First-principles data

Compound, Symmetry, System, Method, Remark, Result, observed
Ca2Ir, C2/m, -, DFT-r2SCAN, -, DOS at EF with SOC 0.28 per eV per atom; cohesive energy with SOC 3.82 eV atom⁻¹, -
(001)-oriented YbNi4P2 surface, P4_2/mnm, slab thickness = 7.1 Å, DFT-HSE06, -, calculated electronic band gap 0.00 eV, "bulk YbNi4P2 (P42/mnm): band gap = 0 eV (a metal, no gap)"
NbOBr3 (niobium oxytribromide), P-42_1m, -, r2SCAN+rVV10, -, cell volume per atom 26.0 Å^3/atom, -
V5S8 (pentavanadium octasulfide), C2/m, "vanadium-site copper (Cu_V) (site 1 of 3), 1 out of 10", DFT-PBEsol, -, substitution energy 2.20 eV, -
SrV4O10, P-1, -, DFT-r2SCAN, -, shear modulus G 46 GPa; elastic modulus (E) 121 GPa, -
ZnIr2Se4, Fd-3m, "temperature: 600, bands: hse06, carriers: electrons, doping: 19", "strained cells' levels (r2SCAN, without spin-orbit coupling)", -, CBM deformation potential E_def 3.5 eV, -
(101)-oriented Ca2Pt4Ga3Al surface, P-4m2, "outermost layer PtGa, subsurface PtGa and PtGa", DFT-r2SCAN, -, work function 4.62 eV, -
MgTi2Pd9, P4/mmm, -, DFT-r2SCAN, -, electric field gradient Vzz at Mg 0.25 ×10²¹ V/m²; EFG asymmetry parameter η at the Mg site 0.00; magnitude of CQ(Mg) 1.22 MHz; highest pure quadrupole resonance frequency of magnesium 0.367 MHz; electric field gradient Vzz at Ti -0.04 ×10²¹ V/m², -
ZnSb2, P2_1/c, -, r2SCAN+rVV10 shifted to the HSE06 gap, -, "n at 589 nm along the indicatrix axis 3° from the crystallographic c axis 4.19; refractive index n along [010] at λ = 589 nm 4.30; n (λ = 589 nm, E nearly ⊥ bc) 4.42", -
calcium metasilicate-walstromite, -, -, a fit to the RPA's screening (on r2SCAN's bands), -, inverse screening length 1.43 Å⁻¹, -
4H-silicon carbide, -, "diffusion of interstitial chlorine, charge state +1", DFT-r2SCAN, this method missed its lab check, migration energy barrier Em within the (0 0 1) plane 1.97 eV, -
Li2ZnMnCl6, R3, -, r2SCAN+U, -, energy above hull (E_hull) 39 meV atom⁻¹; theoretical density 2.91 g/cm3, -
RbInAs4, C2, temperature: 300, r2SCAN+rVV10, -, "phonon thermal conductivity κph in the direction where it is highest, from the Boltzmann equation with r2SCAN at room temperature 2.09 W/mK; average lattice thermal conductivity κL at room temperature without isotope scattering (Boltzmann transport equation, r2SCAN) 1.29 W/mK; r2SCAN BTE 4ph share of heat-carrying phonon scattering at room temperature 18.0 %; phonon mean free path at 50% cumulative lattice thermal conductivity at room temperature (BTE, r2SCAN) 11.9 nm; BTE-calculated LTC along the a axis at room temperature using r2SCAN 2.09 W/mK; κ_lat,b (300 K, BTE, r2SCAN) 1.28 W/mK", -
C8H6ClNO, P2_1/c, -, r2SCAN+rVV10, -, calculated electronic band gap 3.42 eV, -
Y6Cu5, Immm, -, DFT-r2SCAN, -, ⟨q_Bader⟩(Y) 1.42 e; ⟨q_Bader⟩(Cu) -1.71 e, -
TaNi6Zn, P-6m2, -, DFT-r2SCAN, -, lightness (L*) 82; a* value 2; b* 2; CIELAB chroma C* 3, -
glassy (Al2O3)0.299(PbO)0.299(GeO2)0.208(ZrO2)0.195, -, -, r2SCAN+rVV10, a learned potential made the glass; this method failed its lab check; its conductivities tend to be low, Allen–Feldman (AF) thermal conductivity at room temperature 0.675 W/mK; 300 K thermal diffusivity 0.320 mm²/s, -
Al5N3P2, I4/mmm, -, vdW-DF-cx, doubtful: it includes the strain energy of another functional's geometry, heat of formation -0.61 eV atom⁻¹, -
Ir4AgB3, Pmmm, -, DFT-r2SCAN, -, density of electronic states at εF 0.33 per eV per atom, -
NaPb2IO6, Fm-3m, -, DFT-r2SCAN, -, calculated lowest direct energy gap with spin–orbit effects 3.03 eV, -
PdAl5, I4/mcm, "neutral missing aluminum atom (v_Al) (10-fold site), 48-site supercell", AM05, -, electronic DOS in a window of about ±0.4 eV centered on the Fermi energy 0.307 states/eV per atom, -
Mn4SSe3, Amm2, -, DFT-PBEsol, not the ground state, magnetic moment 2.41 μB per atom, -
HfTaPt4, C2/m, -, DFT-r2SCAN, -, DOS at EF with SOC 0.29 per eV per atom; cohesive energy with SOC 6.64 eV atom⁻¹, -
Li2CuAs, P6_3/mmc, free carriers (electrons), r2SCAN + SOC, "The undoped crystal's own electrons and holes change the coefficient by 10 μV/K or more up to 10²⁰ per cm³ at 300 K, up to 10²⁰ at 600 K and up to 10²¹ at 900 K, and the second set's often at heavier doping and lower temperature too. Those values, of which some even have their sign reversed, hang on the overlap, and on giving electrons and holes the same relaxation time. r2SCAN can close a real gap. HSE06 gives these bands no gap", Seebeck coefficient at 600 K and a carrier concentration of 1e+18 cm⁻³ 35 μV K⁻¹; Seebeck coefficient at 600 K and a carrier concentration of 1e+19 cm⁻³ 35 μV K⁻¹; Seebeck coefficient at 600 K and a carrier concentration of 1e+20 cm⁻³ 34 μV K⁻¹; Seebeck coefficient at 600 K and a carrier concentration of 1e+21 cm⁻³ -19 μV K⁻¹, -
Hf3Si2, P4/mbm, "hafnium-site niobium (Nb_Hf) (6-fold site), with 4.17% niobium", DFT-r2SCAN, -, unit-cell edge length a 6.993 Å; unit-cell parameter c 3.645 Å; mean distance between the dopant and its 6 nearest neighbours 2.734 Å; relative variation of the volume per atom -0.619 %, -
Co2FeGa, P4/mmm, at the lattice parameters of Co2FeAl, BLYP, -, electronic DOS in a window of about ±0.2 eV centered on the Fermi energy 0.454 states/eV per atom; average vF 3.673 10⁵ m/s; spin polarization P close to the Fermi level 10.13 %; maximum local spin moment 2.749 Bohr magnetons, -
NiSi2, Fm-3m, +3% uniaxial strain along [110], BEEF-vdW, -, electronic DOS in a window of about ±0.2 eV centered on the Fermi energy 0.306 states/eV per atom; average vF 6.817 10⁵ m/s; intraband plasma frequency ωp (isotropic average) 5.673 eV; mean ρ0 × λ over crystal directions 12.47 10⁻¹⁶ Ω m²; strain-induced change in total energy 4.482 meV atom⁻¹; σ_uniaxial (tensile > 0) 3.518 GPa, unstrained NiSi2 (Fm-3m): plasma energy = 4.6 eV
ZrPd5Al4, P4/mmm, -, DFT-r2SCAN, -, ⟨q_Bader⟩(Zr) 1.27 e; ⟨q_Bader⟩(Pd) -1.72 e; ⟨q_Bader⟩(Al) 1.83 e, -
MnFe3P4, Pm, -, DFT-r2SCAN, -, elastic constant C46 -10.4 GPa, -
BaCe2PdS5, I4/mcm, -, DFT-r2SCAN, -, cell volume per atom 22.9 Å^3/atom, -
wurtzstannite CZTS, -, "copper-on-zinc antisite defect (Cu_Zn), in the growth environment that most promotes this defect", r2SCAN with HSE06 band edges, -, defect formation energy at mid-gap 0.17 eV, -
In2AlBAs4, Amm2, external pressure of 3 GPa, DFT-r2SCAN, -, largest B–ligand distance in the first coordination shell 2.281 Å; ΔV/V0 -3.821 %, -